DFT results

In4Sn3O12 [P1] by r2SCAN meta-GGA (remark: signs depend on the cell's orientation) => r52 0.13 pm/V, r12 0.12 pm/V, r62 -0.11 pm/V, r23 -0.11 pm/V, r22 -0.11 pm/V, r63 0.10 pm/V
Mg11CrSi12O36 [Imm2] by HSE06 hybrid DFT => lattice parameter a 8.039 Å, cell length b 13.33 Å, length of lattice vector c 9.116 Å
AgGa2Al3 [C2/m] by r2SCAN meta-GGA => lightness (L*) 93, CIELAB red-green coordinate a* 0.00, CIELAB b* -1, colour coordinate C* (CIELAB) 1
Sr2Fe3O3Se2 [Pbam] by r2SCAN meta-GGA => hole effective mass along the a axis 19 m_e, m_h* along c 29 m_e, m*_h,b 36 m_e
Zr3NiN [Cmcm] by r2SCAN meta-GGA => λ 0.32, partial λ of the lowest three phonon branches relative to λ_tot 20 %, superconducting critical temperature T_c 0.00 K, anisotropic superconducting transition temperature 0.00 K, renormalized Sommerfeld coefficient γ_0(1 + λ_ep) 7.1 mJ/(K² mol of formula units), density of states at the Fermi level for both spins 0.45 per eV per atom
tetragonal YNbO4 [I4_1/a], +1.6% biaxial strain in the (001) plane by DFT (PBEsol) => lowest optical-branch frequency at the BZ center (negative for an imaginary mode) 110.5 1/cm, average high-frequency dielectric constant 4.829, direction-averaged n(0) 2.197, birefringence Δn (n_e − n_o) -0.080
ordered In0.75Al0.25N [Pmn2_1] by r2SCAN meta-GGA => G-modulus 71 GPa, modulus of elasticity 185 GPa
K2ZnS2 [Ibam] by HSE06 hybrid DFT => theoretical density 2.596 g/cc, average nearest-neighbour interatomic distance 2.711 Å, lattice parameter a 6.760 Å, cell length b 12.65 Å, length of lattice vector c 6.212 Å, average S-site bond length (2 nearest neighbors) 2.386 Å; vs expt.: a = 6.739 Å (300 K, powder XRD, on the paper's own axes)